Computed values

crystal & symmetry & observed & functional & heat capacity C$_v$ at 50 K [J/(mol K)] & heat capacity C$_v$ at 100 K [J/(mol K)] & heat capacity C$_v$ at 200 K [J/(mol K)] & heat capacity C$_v$ at 298 K [J/(mol K)] & heat capacity C$_v$ at 600 K [J/(mol K)] & heat capacity C$_v$ at 1000 K [J/(mol K)] \\
\hline
B$_2$K$_2$Se$_7$ & C2/c & - & r2SCAN+rVV10 & 94 & 164 & 217 & 241 & 264 & 271 \\
Mg$_2$O$_8$Sn$_3$ & C2/m & - & DFT-r2SCAN & 27 & 83 & 186 & 243 & 299 & 315 \\
CrGe$_3$Pr & P6$_3$/mmc & - & DFT-r2SCAN & 39.5 & 83.5 & 111.5 & 118.5 & 123.0 & 124.0 \\
As$_2$GaLiNa$_2$ & Cmce & - & DFT-r2SCAN & 42.0 & 92.4 & 128.4 & 139.2 & 147.0 & 148.8 \\
CdO$_6$Sr$_2$W & P2$_1$/c & - & DFT-r2SCAN & 47 & 105 & 170 & 203 & 235 & 244 \\
GaP (gallium phosphide) & - & heat capacity 43.2 J/(mol K) (300 K) & DFT-r2SCAN & 9.0 & 21.6 & 37.4 & 43.4 & 48.2 & 49.2 \\
NaSH & P21/m & - & DFT-r2SCAN & 18.6 & 38.4 & 54.0 & 59.7 & 65.1 & 68.7 \\
delta-chromium (Cr) & - & Cr (Im-3m): heat capacity 23.9 J/(mol K) (300 K) & DFT-r2SCAN & 1.8 & 9.5 & 18.9 & 21.9 & 24.1 & 24.7 \\
Ag$_3$RbS$_2$ & C2/m & - & DFT-r2SCAN & 79.2 & 115.8 & 138.6 & 144.0 & 148.2 & 149.4 \\
rock-salt niobium carbide (NbC) & Fm$\bar{3}$m & heat capacity 8.88 cal/(mol K) (298 K) & DFT-r2SCAN & 4.6 & 15.4 & 28.8 & 37.0 & 46.0 & 48.4 \\
GeN$_3$Ti$_4$ & P6$_3$/mmc & - & DFT-r2SCAN & 15.2 & 56.8 & 121.6 & 154.4 & 186.4 & 194.4 \\
RbLiLa2Se4 & Cmcm & - & r2SCAN+rVV10 & 85.6 & 144.8 & 180.0 & 189.6 & 196.8 & 198.4 \\
Y6PtO12 & R-3 & - & DFT-r2SCAN & 53 & 158 & 308 & 380 & 446 & 464 \\
AuBiCaSr & F$\bar{4}$3m & - & r2SCAN+rVV10 & 61.6 & 85.6 & 95.6 & 98.0 & 99.2 & 99.6 \\
ZnTa$_2$O$_6$ (zinc tantalate) & P321 & - & DFT-r2SCAN & 24.3 & 68.4 & 135.0 & 171.0 & 207.0 & 217.8 \\
AuLi$_3$O$_3$ & P4$_2$/mnm & - & DFT-r2SCAN & 18.2 & 43.4 & 95.9 & 128.1 & 160.3 & 169.4 \\
CaMg2WN4 & Pmn21 & - & DFT-r2SCAN & 18.4 & 53.6 & 112.0 & 144.8 & 181.6 & 192.8 \\
Ca$_2$MgMnSe$_4$ & P2/m & - & DFT-r2SCAN & 64.0 & 137.6 & 180.0 & 190.4 & 197.6 & 198.4 \\
Ba2ScIrO6 & Fm-3m & - & DFT-r2SCAN & 37 & 95 & 170 & 205 & 236 & 244 \\
Ni3Si & Pm-3m & - & DFT-r2SCAN & 12.4 & 44.4 & 78.4 & 89.2 & 96.8 & 98.8 \\
NiSeO$_3$ (nickel selenite) & Pnma & - & r2SCAN+U & 11.5 & 38.5 & 76.0 & 95.0 & 115.5 & 121.0 \\
AgCr$_4$CuSe$_8$ & F$\bar{4}$3m & - & DFT-r2SCAN & 101 & 224 & 308 & 329 & 344 & 347 \\
monoclinic HfO2 & P21/c & heat capacity 60.3 J/(mol K) (298.15 K, evaluated compilation) & DFT-r2SCAN & 7.8 & 22.2 & 44.1 & 56.4 & 69.0 & 72.6 \\
BaMgO$_6$SrTe & F$\bar{4}$3m & - & DFT-r2SCAN & 38 & 92 & 161 & 197 & 233 & 243 \\
C4H12O3P2 & C2/c & - & r2SCAN+rVV10 & 46 & 97 & 164 & 212 & 323 & 401 \\
O$_4$VW & P$\bar{1}$ & - & r2SCAN+U & 11.4 & 37.8 & 85.2 & 111.0 & 137.4 & 145.2 \\
AgF$_4$Mn & P2$_1$/c & - & r2SCAN+U & 37.2 & 73.8 & 112.8 & 129.0 & 144.0 & 147.6 \\
Nb2Co2GaSb & I-42d & - & DFT-r2SCAN & 24.0 & 78.0 & 124.2 & 137.4 & 146.4 & 148.2 \\
BaGe$_2$Sr$_3$ & Pmc2$_1$ & - & DFT-r2SCAN & 83.4 & 126.0 & 143.4 & 146.4 & 148.8 & 149.4 \\
O$_4$Pd$_3$Tl & Fm$\bar{3}$m & - & DFT-r2SCAN & 37.6 & 73.6 & 124.0 & 154.4 & 185.6 & 194.4 \\
CrMoO$_6$V$_2$ & R3 & - & r2SCAN+U & 12 & 56 & 140 & 186 & 230 & 242 \\
AsRhTi & F$\bar{4}$3m & - & DFT-r2SCAN & 12.6 & 39.0 & 62.1 & 68.7 & 73.2 & 74.1 \\